Computed values

When Bi2SrO6 (P-31m) is measured, the optical gap is 1.93 eV (diffuse reflectance).
Q: What does HSE06 give for Bi2SrO6 (#162)?
A: The theoretical band gap is 2.77 eV.

Q: What does SCAN+rVV10 give for the point defect Gd_Y in Pd5YTe (#123) (1 out of 4) (remark: doubtful: it includes the strain energy of another functional's geometry)?
A: The substitution energy is 0.28 eV.

Task: estimate the r²SCAN result for RhCoLa2Sr2 (#38) (1:1 superlattice).
Answer: theoretical band gap 0.00 eV

Q: What does r²SCAN give for AlGa2P3 (#119)?
A: The lowest optical phonon at the zone centre (negative if imaginary) is 101.7 cm⁻¹, the mean lattice thermal conductivity at 300 K is 49.68 W/(m K), the lattice thermal conductivity across the c axis at 300 K is 53.52 W/(m K) and the mean lattice thermal conductivity at 300 K with a single isotope of each element is 51.36 W/(m K).

Q: What does r²SCAN give for La5CO4 (#87)?
A: The states at the Fermi level per eV per atom of its element (La 5d) is 0.51, the states at the Fermi level per eV per atom of its element (La 4f) is 0.12, the states at the Fermi level per eV per atom of its element (C 2p) is 0.17 and the states at the Fermi level per eV per atom of its element (O 2p) is 0.038.

Experiment gives BaZnOS (Cmcm) a volume of 19.47 Å³/atom (240 K, diffraction).
Task: estimate the MS2 result for BaZnOS (Cmcm).
Answer: volume 19.3 Å³ per atom

Task: estimate the r²SCAN+U result for a manganese metagermanate ilmenite(01-12) slab (O termination above O and Mn).
Answer: outer atoms move out from slab middle (O) -0.04 Å

Q: What does r²SCAN+U give for NiMg2O3 (#71) (at T = 300 K)?
A: The median free path (heat carriers) is 160 nm, the median speed (heat carriers) is 5.1 km/s and the median lifetime (heat carriers) is 29 ps.

Task: estimate the HSE06 result for FeHgF6 (#2).
Answer: sizes of the largest moments within atomic spheres (Fe) 3.29 μB

Q: What does r²SCAN+rVV10 give for TlAmS2 (R-3m)?
A: The states at the Fermi level is 0.45 per eV per atom.

Task: estimate the r²SCAN+D3(BJ) result for sulfurous anhydride (#19) (+3% shear, axes [001] and [010]).
Answer: lowest optical phonon at the zone centre (negative if imaginary) 53.95 cm⁻¹

Q: What does r²SCAN give for RhTbSb (#62)?
A: The shear modulus is 45.1 GPa, the Young's modulus is 120 GPa, the Poisson ratio is 0.33, the density is 9.99 g/cm³, the hydrostatic bulk modulus is 118 GPa and the universal anisotropy index is 0.39.

Q: What does r²SCAN+U give for CoBaO2Br (#63) (remark: One compound that might be among its lowest competing phases, Ba2Co4O7Br (structure by analogy, space group R-3m, with 28 atoms in its primitive cell), went uncalculated, so the energy above the hull may be too low)?
A: The energy above hull is 15 meV/atom.

Q: What does r²SCAN with spin–orbit coupling give for ZnPd14Ni (#38)?
A: The spin magnetisation is 0.26 T.

Task: estimate the r²SCAN result for Ga4RhMg3 (#12).
Answer: resistivity times mean free path along worst axis 23.9 ×10⁻¹⁶ Ω m²

Q: What does r²SCAN give for Ni2Sc5 (#15)?
A: The width of hyperbolic range is 0.00 eV and the mean interband ε2 from 800 to 2500 nm is 28.

Q: What does r²SCAN give for IrRuV (#63)?
A: The interband ε2 (0.5 eV) is 104, the interband ε2 (0.75 eV) is 75, the interband ε2 (1 eV) is 64, the interband ε2 (1.25 eV) is 49, the interband ε2 (1.5 eV) is 42 and the interband ε2 (2 eV) is 42.

Task: estimate the r²SCAN result for Sc2VFe5B2 (P4/mbm).
Answer: plasma frequency 2.24 eV, rms Fermi velocity 2.05 ×10⁵ m/s, resistivity times mean free path 22.3 ×10⁻¹⁶ Ω m², lowest plasma frequency 1.04 eV, highest plasma frequency 3.60 eV and resistivity times mean free path along best axis 9.18 ×10⁻¹⁶ Ω m²

Q: What does r²SCAN give for SnFe6Ge (#187)?
A: The density is 8.25 g/cm³, the energy above competing phases is 96 meV/atom, the cohesive energy is 4.34 eV/atom and the states at Fermi level is 0.54 per eV per atom.

Q: What does r²SCAN with HSE06 band edges give for Mg vacancy in Mg2NF (I41/amd) (in the growth that favours it most)?
A: The formation energy with Fermi level in mid gap is 3.62 eV.

Q: What does HSE06 give for a gold(III) phosphate(110) slab (#15) (a half layer of Au termination above 2 O, from the bulk band edges)?
A: The surface electron affinity is 5.45 eV.

Task: estimate the r²SCAN+rVV10 result for AlGaMgTe4 (#82).
Answer: mean phonon frequency (Mg) 225 cm-1, mean phonon frequency (Ga) 162 cm-1, mean phonon frequency (Al) 280 cm-1 and mean phonon frequency (Te) 101 cm-1

Q: What does HSEsol give for K2V4O10(TeO3) (P1)?
A: The theoretical band gap is 3.73 eV.

Task: estimate the r²SCAN+D3(BJ) result for C16H11BrO (#1).
Answer: hole mass (harmonic mean over directions) 2.603 m_e